Computed values

Mg<sub>3</sub>Y<sub>4</sub>Ag [P4/mmm] / r2SCAN / cell volume per atom 27 Å^3/atom
Sc<sub>4</sub>PdTe [P2<sub>1</sub>/m] / r2SCAN / cell volume per atom 22 Å^3/atom
3R-tantalum disulphide / r²SCAN+D3(BJ) / cell volume per atom 19 Å^3/atom [expt.: TaS2 (Fmm2): volume = 35.06 Å³/atom (diffraction)]
MgSnN<sub>2</sub> (magnesium tin nitride) [Pna2<sub>1</sub>] / r²SCAN+rVV10 / cell volume per atom 14 Å^3/atom
H-form phosphoric anhydride / MACE-MPA-0 (a learned potential that was trained on PBE), at its own relaxed structure and not DFT's / cell volume per atom 18 Å^3/atom [expt.: volume = 14.59 Å³/atom (diffraction)]
MoPd8 [I4/mmm], -0.75% biaxial strain in the (001) plane / HSE06 / cell volume per atom 15 Å^3/atom
Cs<sub>3</sub>Ce<sub>3</sub>YS<sub>8</sub> [R-3m] / r²SCAN+rVV10 / cell volume per atom 32 Å^3/atom
CsAlSi [P-6m2] / rSCAN / cell volume per atom 33 Å^3/atom
PbMoF<sub>6</sub> [R-3] / HSE06 / cell volume per atom 21 Å^3/atom
CsZn4SbO7 [P63mc] / r2SCAN / cell volume per atom 13 Å^3/atom
Ca<sub>4</sub>VO<sub>5</sub> [R-3m] / r2SCAN / cell volume per atom 13 Å^3/atom
Pr(NO<sub>3</sub>)(OH)<sub>2</sub> [P2<sub>1</sub>] / r²SCAN+rVV10 / cell volume per atom 10 Å^3/atom
CaNi2Zn2 [I4/mmm] / r2SCAN / cell volume per atom 16 Å^3/atom
Ag<sub>2</sub>P<sub>2</sub>O<sub>7</sub> [C2/c] / r2SCAN / cell volume per atom 13 Å^3/atom
HfZrPt [Pnma] / r2SCAN / cell volume per atom 21 Å^3/atom
YCo<sub>2</sub>GeP [I4mm] / r2SCAN / cell volume per atom 15 Å^3/atom